Computed values

| crystal | space group | system | method | remark | result | expt. |
|---|---|---|---|---|---|---|
| Ga3AlN4 (gallium aluminum nitride) | #156 | (11-20) facet, 6.3 Å film | HSE06@PBE | - | theoretical Eg (direct) 3.325 eV | Ga3AlN4 (alloy, P63mc): band gap = 3.95 eV (film, 106 nm, 300 K, spectroscopic ellipsometry) |
| GaP (gallium phosphide) | #166 | -1% biaxial strain in the (11-20) plane | DFT-PBEsol | doubtful | static dielectric constant 13.6 | unstrained GaP (zincblende, F-43m): static permittivity = 11.1 (300 K) |
| intermetallic MgCu5Al2 | #123 | - | DFT-PBE | - | modulus of rigidity 43.4 GPa; Young modulus 115 GPa | - |
| LiPO2F2 | #113 | - | DFT (r2SCAN) | - | theoretical VBM–CBM gap 6.76 eV | - |
| MgZnSe2 | R-3m | - | SevenNet-l3i5 (machine-learned potential) | without LO-TO splitting | top zone-centre optical mode 232 cm^-1 | - |
| SbSI | #12 | - | r²SCAN+D4 | - | theoretical density 5.02 g/cc | SbSI (phase not stated): density = 5250 kg/m³ (273 K) |
| L10 PdPt | #123 | - | DFT-PBEsol | - | compression modulus 249 GPa | - |
| UB2N4 | #21 | - | DFT (r2SCAN) | - | V/N 8.8 Å³/atom | - |